Si with 10% Ge, doped with 10^19.45 cm⁻³ B, grown at 425 °C
functional: r2SCAN
base-10 logarithm of the hole concentration per cm³: 19.45
acceptor energy level: 0.0254 eV
solute supersaturation Δμ: 0.416 eV

CaPb2Br6 (Immm)
functional: r2SCAN with spin-orbit coupling
r²SCAN spin-splitting energy ΔE at the VBM: 0.000 meV
r2SCAN Rashba coefficient αR at the valence band maximum: 0.00 eV Å
CBM spin splitting (r2SCAN): 0.000 meV
CBM Rashba splitting parameter calculated with r²SCAN: 0.00 eV Å
r2SCAN VBM valley splitting: 0.000 meV

D022 Al3Ti (I4/mmm), ε_biax = -0.75% in the (001) plane
functional: DFT-PBE
mean density of states in a window of roughly ±0.2 eV centred on EF: 0.411 states/eV per atom
Fermi velocity averaged over the Fermi surface: 4.818 10⁵ m/s
E_strained − E_unstrained: 1.338 meV per atom
average of the two in-plane principal stresses (tension taken as positive): -2.035 GPa

BeH2O2 (P-3m1)
functional: hybrid DFT (HSE06)
calculated smallest direct band-gap energy Eg,dir: 6.71 eV

Pt2Ga intermetallic (Fm-3m)
functional: DFT (r2SCAN)
phonon-limited resistivity at 300 K along the most conductive direction (r2SCAN): 4.00 μΩ cm
resistivity ratio of the least conductive to the most conductive direction at the r2SCAN level: 1
r2SCAN electron-phonon resistivity at 77 K in the Ziman approximation: 0.80 μΩ cm
phonon-limited temperature coefficient of resistivity α (r2SCAN, 300 K): 0.35 % per K
τ_Drude(300 K): 23.3 fs
intraband plasma energy at the r2SCAN level: 7.24 eV

TiCrP (P-62m)
functional: DFT (r2SCAN)
crystallographic density Dx: 5.72 g/cc
energy above the lowest-energy combination of other phases: -62 meV per atom
cohesive energy: 4.79 eV atom⁻¹
Fermi-level density of states: 0.40 per eV per atom

Mg2TeS (I-42d)
functional: r2SCAN+rVV10
formation enthalpy: -1.31 eV atom⁻¹

CuCrO2 (copper chromium oxide) (I4_1/amd)
functional: r2SCAN+U
volume per atom: 10.1 Å³ per atom
experimental value: CuCrO2 (R-3m): volume 10.91 Å³/atom (diffraction)

Ba3NiOs2O9 (barium nickel osmium oxide) (P-3m1)
functional: r2SCAN+U
formation enthalpy: -2.17 eV atom⁻¹

TbAl2Ge2 (terbium aluminum germanide) (P-3m1)
functional: PBEsol, harmonic
maximum phonon frequency (PBEsol): 315 cm^-1
largest imaginary phonon frequency from PBEsol (shown as negative, 0 if none): 0 cm^-1
lowest Γ-point optical phonon frequency (PBEsol, negative if imaginary): 112 cm^-1
PBEsol germanium phonon band center: 165 cm^-1
1D u_rms (Ge, 298 K, PBEsol): 0.087 Å
1D u_rms (Ge, 0 K, PBEsol): 0.0419 Å

Os2VGa (Fm-3m)
functional: DFT-PBE
bulk modulus B: 271 GPa

Li2AgGe (lithium silver germanide) (R-3m)
functional: r2SCAN+rVV10
net magnetization: 0.00 μB/atom

MnMoO3F3 (P1)
functional: r2SCAN+U
net magnetization: 0.00 μB/atom

LuTh2Si6 (P6/mmm)
functional: DFT (r2SCAN)
volume per atom: 19.7 Å³ per atom

Y3Mn5O12 (yttrium manganese oxide) (Pm)
functional: DFT (r2SCAN)
volume per atom: 11.8 Å³ per atom

TiNi4Te (F-43m)
functional: DFT (r2SCAN)
net magnetization: 0.33 μB/atom

NbCo2Ni intermetallic (P4/mmm)
functional: DFT (r2SCAN)
net magnetization: 0.22 μB/atom

NaI (sodium iodide) (Fm-3m)
functional: DFT (LDA)
bulk modulus B: 21 GPa
experimental value: bulk modulus 14.5 GPa

CsZn2AsH2 (P-3m1)
functional: r2SCAN+rVV10
crystallographic density Dx: 4.67 g/cc
energy above the lowest-energy combination of other phases: 100 meV per atom
cohesive energy: 2.20 eV atom⁻¹

chalcopyrite GeP2Zn, neutral P monovacancy (V_{P}), 32-atom host supercell, chemical potentials taken from the elemental phases
functional: PBE+D3(BJ)
remark: doubtful: it includes the strain energy of another functional's geometry
formation enthalpy: 2.05 eV

Co4F15 (cobalt fluoride) (P2/m)
functional: r2SCAN+U
remark: the magnetic order is undecided
largest local moment: 3.11 μ_B
magnetization: 0.00 T
magnetic energy difference ΔE = E_other − EFM (lowest-energy other order): -31 meV per magnetic atom

BGa3P4 (P-43m)
functional: DFT-PBEsol
bulk modulus B: 99 GPa

N6Sr (I4/mmm)
functional: r2SCAN, of the electrons alone, at long wavelengths
refractive index: 1.621
birefringence: 0.467

RbPb2Ta3O10 (rubidium lead tantalum oxide) (Amm2)
functional: DFT (r2SCAN)
net magnetization: 0.00 μB/atom